First-principles data

## alpha-lead orthovanadate (C2, No. 5)
HSE results
calculated minimum direct band gap: 4.08 eV
calculated energy gap including spin-orbit interaction: 3.89 eV
calculated minimum vertical band gap in the presence of SOC: 3.94 eV

## SrAl$_2$P$_2$ (strontium aluminum phosphide) (P6$_3$/mmc, No. 194)
r²SCAN results
m$_e$*: 0.38 m_e

## Ni$_3$GeO$_5$ (P2$_1$/c, No. 14)
r2SCAN+U results
average volume per atom: 9.8 A^3/atom

## intermetallic Zn$_6$InGa$_8$ (R$\bar{3}$, No. 148)
r²SCAN results
average volume per atom: 17.6 A^3/atom

## RbMnAsCl$_6$ (P312, No. 149)
r2SCAN+U+rVV10 results
convex hull distance ΔE$_{hull}$: 63 meV per atom
crystal density: 2.68 g/cm³

## Li$_2$SrI$_4$ (lithium strontium iodide) (C2/m, No. 12)
r2SCAN+rVV10 results
E$_{form}$: -1.59 eV per atom

## CsLiHgS$_2$ (cesium lithium mercury sulfide) (Cmme, No. 67), Ba dopant on a Cs site
HSE results
ε(+1/-1) − E$_v$: 2.64 eV
E$_c$ − ε(+1/-1): 0.85 eV

## intermetallic CuAl$_3$ (P4/nmm, No. 129)
HSE results
remark: doubtful: differences from other cells or methods may come from unequal k-meshes, smearings or other settings
average DOS within approximately ±0.2 eV of the Fermi level: 0.272 states/eV per atom

## intermetallic Hf$_6$PdCu (I4/mmm, No. 139)
r²SCAN results
Hf 5d projected DOS at the Fermi level (states/eV per Hf atom): 0.77
Pd 4d projected DOS at the Fermi level (states/eV per Pd atom): 0.21
Cu 3d projected DOS at the Fermi level (states/eV per Cu atom): 0.061

## K$_2$Ru(SO$_4$)$_2$·6H$_2$O (P2$_1$/c, No. 14)
r²SCAN results
elastic modulus c$_{46}$: 0.1 GPa

## Ag2Al2Te3S (C2), Mg on Al's site, in the growth that favours it most
r2SCAN+rVV10 with HSE06 band edges results
formation energy at the VBM for charge state 0: 1.51 eV
formation energy at the VBM for charge state -1: 1.59 eV

## CsAl(NH$_2$)$_4$ (P4/n, No. 85), (001) face, top layer 4 H, then Cs, from the bulk band edges
HSE results
E$_{vac}$ − E$_{VBM}$: 4.96 eV

## intermetallic AlCo$_2$Ga (Fm$\bar{3}$m, No. 225)
PET-OMat-S (machine-learned potential) results
remark: without LO-TO splitting
top zone-centre optical mode: 324 cm^-1

## intermetallic VIrRh (P6$_3$/mmc, No. 194)
PBEsol+SOC results
average DOS within approximately ±0.2 eV of the Fermi level: 0.885 states/eV per atom

## Nb$_5$O$_2$ (niobium oxide) (I4/mmm, No. 139)
HSE06+D3(BJ) results
lowest q = 0 optical phonon frequency ν$_{opt}$ (minus sign if imaginary): 68.57 cm^-1

## Cu$_2$ZnSiTe$_3$S (Cm, No. 8), P dopant on a Si site
r2SCAN with HSE06 band edges results
full width at half maximum of the emission band at 300 K for electron capture at charge +1: 0.25 eV

## Ca$_2$BiInO$_6$ (calcium bismuth indium oxide) (P2$_1$/c, No. 14)
r²SCAN results
conduction-band Fröhlich electron–phonon coupling constant: 2.05
E$_b$ (electron polaron): 106 meV
effective mass of the electron polaron: 0.75 m_e
average energy of the polar longitudinal-optic modes: 50 meV

## lithium tungstate (R$\bar{3}$, No. 148)
r2SCANh results
E$_{form}$: -2.40 eV per atom
experimental value: formation enthalpy = -1603.7 kJ/mol (hexagonal, 298 K)

## 6-manganese tetraphosphide, (001) face, top layer P, then P and Mn, from the bulk band edges
HSE results
E$_{vac}$ − E$_{CBM}$: 4.23 eV

## Ga5AsSb4 (R3m)
PET-OMAD-S (machine-learned potential) results
elastic modulus C$_{44}$: 24.08 GPa
Voigt-Reuss-Hill Poisson ratio ν$_{VRH}$: 0.273
H$_V$ (empirical estimate): 4.114 GPa
polycrystalline longitudinal sound velocity: 3.970 km s⁻¹
transverse wave speed c$_T$ in a polycrystalline solid: 2.219 km s⁻¹
Debye temperature from elastic constants: 244.2 K

## RbBiF6 (P42/mcm)
r²SCAN results
ΔE(VB1–VB2): 0.00 eV

## BaSrBiSbO$_6$ (R3, No. 146), n-type carriers
r2SCAN + SOC results
900 K Seebeck coefficient when doped to 1e+18 carriers per cubic centimeter: -666 μV K⁻¹
900 K Seebeck coefficient when doped to 1e+19 carriers per cubic centimeter: -469 μV K⁻¹
900 K Seebeck coefficient when doped to 1e+20 carriers per cubic centimeter: -277 μV K⁻¹
900 K Seebeck coefficient when doped to 1e+21 carriers per cubic centimeter: -119 μV K⁻¹

## β-gallium selenide, under uniaxial strain of +0.75% in the [1$\bar{1}$00] direction
rVV10 results
calculated bandgap energy: 0.31 eV
experimental value: unstrained GaSe (P63/mmc): band gap = 2.0 eV

## C10H11N3OS (P-1)
r2SCAN+rVV10 results
convex hull distance ΔE$_{hull}$: 263 meV per atom
cohesive energy E$_c$: 4.79 eV per atom
crystal density: 1.46 g/cm³

## Lu2Ni12P7 (P-6)
r²SCAN results
mean atoms-in-molecules (AIM) basin volume for Lu: 12.9 Å3
mean atoms-in-molecules (AIM) basin volume for Ni: 10.5 Å3
mean atoms-in-molecules (AIM) basin volume for P: 14.3 Å3

## 1L-MgAl$_2$S$_4$/1L-MoSTe
r2SCAN+rVV10 with HSE06 band edges results
remark: this method failed a lab check: barrier for holes
VBM of MoSTe relative to MgAl$_2$S$_4$: 1.21 eV

## SrAgRhF$_6$ (strontium silver rhodium fluoride) (P312, No. 149)
r²SCAN results
remark: signs depend on the cell's orientation
second-order nonlinear coefficient d$_{22}$: 1.30 pm/V

## TaVO5 (P21/c)
r²SCAN results
mean atoms-in-molecules (AIM) basin volume for Ta: 9.1 Å3
mean atoms-in-molecules (AIM) basin volume for V: 7.8 Å3
mean atoms-in-molecules (AIM) basin volume for O: 17.2 Å3

## ScGaO$_3$ (scandium gallium oxide) (P6$_3$cm, No. 185)
r²SCAN results
mean phonon frequency ⟨ω⟩ for Sc atoms: 273 cm^-1
mean phonon frequency ⟨ω⟩ for Ga atoms: 250 cm^-1
mean phonon frequency ⟨ω⟩ for O atoms: 461 cm^-1

## intermetallic Sr$_2$Ni$_3$Sn$_5$ (Ibam, No. 72)
r²SCAN results
plasma frequency: 3.45 eV
v$_F$,rms: 5.07 ×10⁵ m/s
product of resistivity and mean free path: 22.2 ×10⁻¹⁶ Ω m²
lowest Drude plasma frequency: 3.38 eV
max. plasma freq.: 3.58 eV
ρλ along the most favorable axis: 20.5 ×10⁻¹⁶ Ω m²

## (NH$_4$)$_2$CuBr$_4$·2H$_2$O (P4$_2$/mnm, No. 136)
r2SCAN+rVV10 results
E$_{form}$: -0.70 eV per atom

## SrCaMg2Sn2 (P-3m1)
r²SCAN results
wavelength of the reflectance dip: 410 nm
reflectance R(λ$_{dip}$): 50 %